Calculated properties

r2SCAN+U predicts that Li2FeO3 (R3) has a largest atomic moment of 3.93 μB, a magnetisation of 0.00 T and a lead of parallel spins over the best other order of -3 meV per magnetic atom. r2SCAN+U predicts that NaMn2O4 (P2_1) has a largest atomic moment of 3.14 μB, a magnetisation of 0.00 T and a lead of parallel spins over the best other order of -40 meV per magnetic atom. DFT (r2SCAN) predicts that UZrO4 (P-1) (remark: the magnetic order is undecided) has a largest atomic moment of 1.68 μB, a magnetisation of 0.00 T and a lead of parallel spins over the best other order of 0.0 meV per magnetic atom. r2SCAN+U predicts that FeF3 (Fd-3m) has a largest atomic moment of 4.10 μB, a magnetisation of 0.00 T and a lead of parallel spins over the best other order of -84 meV per magnetic atom. Measurements on it find an ordered moment of 3.32 μB (pyrochlore, for Fe, neutron diffraction). Measurements on FeF3 (R-3c) find a saturation magnetisation of 0.004 T (300 K). r2SCAN+U predicts that SrCo2O3 (Cmc2_1) has a largest atomic moment of 2.44 μB, a magnetisation of 0.00 T and a lead of parallel spins over the best other order of -43 meV per magnetic atom. DFT-PBE gives spinel nickel(II) chromite (Fd-3m) a largest atomic moment of 2.29 μB, a magnetisation of 0.64 T, a size of the spin polarisation at Fermi level of 100 % and a lead of parallel spins over the best other order of -184 meV per magnetic atom. Measurements on it find a saturation moment per atom of 0.0471 μB (spinel, 4 K). Measurements on NiCr2O4 (Fddd) find an ordered moment of 1.83 μB (for Ni, 2 K, neutron powder diffraction). r2SCAN+U predicts that Mg3Mn2VO6 (C2) has a largest atomic moment of 4.20 μB, a magnetisation of 0.68 T and a lead of parallel spins over the best other order of -110 meV per magnetic atom. r2SCAN+U gives ZnFeInO4 (R3m) a largest atomic moment of 3.82 μB, a magnetisation of 0.00 T and a lead of parallel spins over the best other order of -196 meV per magnetic atom.